Formula	Symmetry	Case	Method	Remark	Result	lab value
tetragonal Br (bromine)	I4/mmm, tetragonal	-	rVV10	-	atomic volume 29 Å3/atom	Br (Cmce): volume 33.99 Å³/atom (250 K, diffraction)
rhombohedral Ag3K3As2	R-3m, rhombohedral	Mn incorporated on the Ag sublattice	hybrid DFT (HSE06)	-	charge-state transition level (+1/0) referenced to the VBM 0.97 eV; charge-state transition level (+1/0) under the CBM 0.67 eV	-
tetragonal Ga3Ta5	I4/mcm, tetragonal	(301) face	DFT (r2SCAN)	-	electron work function 4.2 eV	-
tetragonal CuNaO	I4/mmm, tetragonal	-	DFT (r2SCAN)	-	atomic volume 15 Å3/atom	volume 15.27 Å³/atom (diffraction)
hexagonal PbCuHo	P63mc, hexagonal	-	hybrid DFT (HSE06)	-	σaa/τ at zero doping and T = 300 K 130 ×10¹⁸ per Ω m s; σaa/τ at zero doping and T = 600 K 130 ×10¹⁸ per Ω m s; σaa/τ at zero doping and T = 900 K 130 ×10¹⁸ per Ω m s; undoped electrical conductivity over relaxation time along the c axis at 300 K 49 ×10¹⁸ per Ω m s; undoped electrical conductivity over relaxation time along the c axis at 600 K 50 ×10¹⁸ per Ω m s; undoped electrical conductivity over relaxation time along the c axis at 900 K 51 ×10¹⁸ per Ω m s	-
C6H10N4	P21/c	-	r2SCAN+rVV10 shifted to the HSE06 gap	-	direct absorption onset at α = 1 μm⁻¹ 3.88 eV; theoretical absorption onset energy minus bandgap 0.09 eV; direct absorption onset at α = 10 μm⁻¹ 4.11 eV; direct absorption coefficient at 589 nm 0.00 per μm; maximum theoretical PV efficiency for a 0.5-micrometer-thick absorber (direct absorption only) 0.1 %	-
BaSrGa4O8	Imm2	-	DFT (r2SCAN)	-	C44 41.7 GPa; C55 36.6 GPa; C66 42.7 GPa	-
tetragonal Cu2Pr2O2TeSe	P4mm, tetragonal	-	DFT (r2SCAN)	-	me* 0.42 m0	-
orthorhombic MgCaSrSbP	Cmc21, orthorhombic	-	r2SCAN+rVV10	-	phonon free energy at 50 K 31 meV atom⁻¹; phonon free energy at 100 K 27 meV atom⁻¹; phonon free energy at 200 K 7 meV atom⁻¹; phonon free energy at 298 K -23 meV atom⁻¹; phonon free energy at 600 K -158 meV atom⁻¹; phonon free energy at 1000 K -397 meV atom⁻¹	-
Ge (germanium)	-	substitutional C dopant complexed with a substitutional Sb dopant	DFT (r2SCAN)	-	ΔE relative to the closest pair (lowest found, q = +1, d = 4.01 Å) -0.06 eV; ΔE relative to the closest pair (lowest found, q = +1, d = 4.71 Å) 0.00 eV; ΔE relative to the closest pair (lowest found, q = +1, d = 5.68 Å) -0.02 eV	-
C15 YNi2(110)/tetragonal barium orthostannate (001)	-	-	r2SCAN+rVV10 with HSE06 band edges	this method failed a lab check: a barrier's change between two metals on one substrate	Schottky barrier Φn 0.204 eV; Schottky barrier Φp 4.22 eV	-
La4Ag3Ga	P4/mmm	-	DFT (r2SCAN)	-	ħω_p 3.41 eV; rms band velocity at the Fermi level 4.25 ×10⁵ m/s; resistivity–mean free path product (ρλ) 19.8 ×10⁻¹⁶ Ω m²; minimum plasma frequency 2.48 eV; plasma frequency along the direction where it is highest 3.80 eV; ρ0λ along the best axis 16.5 ×10⁻¹⁶ Ω m²	-
CoGaRhO4	P4122	-	r2SCAN+U	-	atomic volume 11 Å3/atom	-
KCe3S6	P21/m	-	r2SCAN+rVV10	-	ΔEf -2.1 eV per atom	-
tetragonal Sn4SSe2Te	P4/mmm, tetragonal	-	DFT-LDA	-	Hill shear modulus 31.27 GPa; Hill-averaged Young's modulus 79.67 GPa; elastic constant C11 97.13 GPa; elastic constant C12 63.72 GPa; elastic constant C13 12.02 GPa; elastic constant C33 158.8 GPa	-
tetragonal CuTaGeSi	P4/nmm, tetragonal	-	MS-B86bl	-	ΔEf -0.2 eV per atom	-